We ran HSE06 hybrid DFT on KFeO3 [R-3] and found that its computed band gap is 2.3 eV.
We ran HSE06 hybrid DFT on Bi3SCl7 [P3m1] and found that its computed band gap is 3.3 eV.
When Zr4In3 [P6/mmm] is calculated with HSE03, the computed band gap is 0.0 eV.
When Mg2Cd3Te5 [R3m] (-3% biaxial (10-10) strain at constant perpendicular cell length) is calculated with r2SCAN meta-GGA, the computed band gap is 1.8 eV. Experimentally, Cd0.6Mg0.4Te (alloy, F-43m) has a band gap of 2.35 eV (film, 5 K).
We ran SCAN on CaAu2Al [P6_3/mmc] and found that its computed band gap is 0.0 eV.
When La4Zn2Mg [R-3m] (using the La4Zn2Al cell parameters) is calculated with HSE06 hybrid DFT, the computed band gap is 0.0 eV.
We ran OFR2 on AgYScAl [F-43m] (on the lattice of MgYScAl) and found that its computed band gap is 0.0 eV.
We ran rVV10 on HfSnS3Te [P3m1] and found that its computed band gap is 0.0 eV.
When Ga2BAs3 [I-4m2] (under biaxial strain of -1.5% in the (001) plane) is calculated with HSE12, the computed band gap is 1.6 eV.
We ran HSE06 hybrid DFT on C17H17ClN2O2 [Pc] and found that its computed band gap is 3.0 eV.
When the (10-10) surface of Cu4Zn3Al2 [P-3m1] (14.3 Å film) is calculated with HSE06 hybrid DFT, the computed band gap is 0.0 eV.
We ran HSE06 hybrid DFT on BaSrAl2F10 [C2] (using the BaSrGa2F10 cell parameters) and found that its computed band gap is 8.7 eV.